PET-OMat-S (machine-learned potential) run on GaAg3Te4 (space group I-42m, tetragonal) finished: E_form = -0.14 eV/atom
r2SCAN+rVV10 run on Ca4P2Te (space group I-42d) finished: average Ca vibrational frequency ωav = 170 1/cm, average P vibrational frequency ωav = 208 1/cm, average Te vibrational frequency ωav = 103 1/cm
r2SCAN run on WV2O8 (space group Cm, monoclinic) finished: ΔE_hull = 25 meV/atom, cohesive energy per atom = 6.03 eV/atom, volumetric mass density = 4.81 g/cc, formation energy E_f calculated with spin–orbit coupling (SOC) = -2.388 eV/atom
r2SCAN run on rock-salt CaO (space group Fm-3m, cubic), evaluated at temperature T = 300 K finished: lattice thermal conductivity (kL) = 28 W m-1 K-1, isotopically pure lattice thermal conductivity = 29 W m-1 K-1, lattice thermal conductivity of a polycrystal with 100 nm grains = 17 W m-1 K-1, lattice heat diffusivity = 11 mm²/s, CV per unit volume = 2.53 MJ/(m³ K), heat-capacity-weighted phonon–phonon linewidth in per cent of frequency = 1.5; vs measured: thermal conductivity 30 W/(m K) (300 K)
PET-OMAD-S (machine-learned potential) run on In5N3As2 (space group I4/mmm, tetragonal) finished: single-crystal elastic constant C44 = 19.95 GPa, isotropic Poisson ratio (VRH) = 0.355, longitudinal wave speed cL in a polycrystal = 4.049 km/s, vt (polycrystal) = 1.918 km/s, Debye temperature ΘD from the average sound velocity = 247.4 K
r2SCAN run on Al4NiTbGe2 (space group R-3m, rhombohedral) finished: elastic shear modulus = 66 GPa, modulus of elasticity = 161 GPa
r2SCAN+rVV10 shifted to the HSE06 gap run on C28H20Br2HgN8O2 (space group P-1, triclinic) finished: refractive index at 589 nm in a direction 30° from the a axis = 1.67, principal refractive index at 589 nm (31° from b) = 2.08, RI at 589 nm (31° from the c axis) = 2.44
RPA@r2SCAN run on Pd6S (space group R-3m, rhombohedral) finished: E_form = 0.01 eV/atom
HSE06 run on Tl2Ag5In5S12O48 (space group P2/m, monoclinic) finished: magnetization M = 0.00 μ_B/atom
B3LYP run on CdK3B5O10 (space group P21/c, monoclinic) (remark: it relaxed far from the starting structure) finished: calculated bandgap energy = 5.51 eV
OFR2 run on MoTa4 (space group I4/m, tetragonal), (100) surface, film 18.2 angstroms in thickness finished: density of electronic states g(E) within roughly 0.2 eV on either side of the Fermi level = 1.012 states/eV per atom
r2SCAN run on Ni2ZrSi2 (space group P4/nmm, tetragonal) finished: shortest Ni–Si bond length = 2.22 Å, shortest Zr–Si bond length = 2.92 Å
r2SCAN + spin-orbit coupling run on In2SiTe6 (space group C2/c, monoclinic) (remark: The undoped crystal's own electrons and holes change the coefficient by 10 μV/K or more up to 10¹⁹ per cm³ at 900 K, and the second set's often at heavier doping and lower temperature too. Those values, of which some even have their sign reversed, hang on the gap, and on giving electrons and holes the same relaxation time. r2SCAN usually makes a gap too narrow. HSE06 gives these bands a gap of 1.22 eV) finished: undoped electrical conductivity over relaxation time along the best-conducting direction at 600 K = 0.0040 ×10¹⁸ per Ω m s, undoped electrical conductivity over relaxation time along the best-conducting direction at 900 K = 0.10 ×10¹⁸ per Ω m s, σ2/τ (undoped, 600 K) = 0.0013 ×10¹⁸ per Ω m s, σ2/τ (undoped, 900 K) = 0.035 ×10¹⁸ per Ω m s, intrinsic conductivity per relaxation time σ/τ at 600 K along the least conductive axis = 0.0012 ×10¹⁸ per Ω m s, intrinsic conductivity per relaxation time σ/τ at 900 K along the least conductive axis = 0.032 ×10¹⁸ per Ω m s
r2SCAN+rVV10 with HSE06 band edges run on Bi2MgBa2 (space group Cmc21, orthorhombic), interstitial magnesium, at the chemical potential limit most favorable to the defect (remark: further charges may be stable) finished: formation energy in the +2 charge state with the Fermi level at the valence band maximum = -0.45 eV, formation energy in the +1 charge state with the Fermi level at the valence band maximum = 0.37 eV
r2SCAN and r2SCAN+rVV10 run on SnNaP (space group P63mc, hexagonal) (remark: signs depend on the cell's orientation) finished: optical-phonon contribution to the Pockels tensor element r33 = -0.51 pm/V, optical-phonon contribution to the Pockels tensor element r13 = -0.24 pm/V, optical-phonon contribution to the Pockels tensor element r51 = 0.04 pm/V
GW (G0W0 from r2SCAN) run on YSrBaAsO6 (space group F-43m, cubic) finished: calculated bandgap energy = 6.24 eV